DFT results

* CrSBr (Pmmn): r2SCAN+rVV10 fit to orders magnon bandwidth from energy mapping 81 meV, Curie–Weiss temperature ΘCW from exchange parameters fitted to magnetic orderings 330 K, mean-field TC from exchange constants fitted to the energies of magnetic configurations 330 K [measured: highest magnon energy = 45 meV (roughly, by inelastic neutron scattering, on single crystals)]